First-principles data

## KTP-type RbScAsO₄F
r²SCAN results
electron effective mass: 0.69 mₑ

## monoclinic HfO₂, Cᵢ
DD-RSH-CAM results
remark: further charges may be stable
ZPL (h⁺ capture at q = +1): 4.30 eV
Franck–Condon relaxation energy on hole trapping by the +1 charge state: 1.84 eV
peak emission energy Eem for hole capture at charge +1 (if radiative): 2.47 eV
luminescence band width at room temperature for capture of a hole by the defect with charge +1: 0.97 eV

## Hf₃N₄ (C2/m)
r²SCAN results
shear modulus μ: 130 GPa
Young's modulus E: 323 GPa
Poisson coefficient: 0.24
density: 10.7 g/cm^3
K: 207 GPa
universal elastic anisotropy index: 0.28
expt.: Hf3N4 (I-43d): bulk modulus = 227 GPa (powder, compression measurements); Hf3N4 (cubic (c-Hf3N4), I-43d): density = 13.06 g/cm³

## Gd₂C₃ (I-43d)
r²SCAN results
log-log slope of magnetic moment versus volume: 0.09
K: 117 GPa

## Ta2CrRu (Fm-3m)
GGA-PBEsol results
average DOS within approximately ±0.2 eV of the Fermi level: 0.303 states/eV per atom
average Fermi velocity: 4.714 10⁵ m/s

## Au₄Hf₃Ge₂ (P-62m)
r²SCAN results
optical reflectivity R at 450 nm: 52 %
optical reflectivity R at 550 nm: 46 %
optical reflectivity R at 633 nm: 45 %
optical reflectivity R at 650 nm: 45 %

## CsOCN (Ima2)
r²SCAN results
avg. Bader charge (Cs): 0.90 e
avg. Bader charge (C): 1.92 e
avg. Bader charge (O): -1.32 e
avg. Bader charge (N): -1.50 e

## BaO₂F₃ (P-1)
r2SCAN+rVV10 results
remark: without LO-TO splitting
maximum zone-center phonon frequency (no LO-TO splitting): 1659 cm⁻¹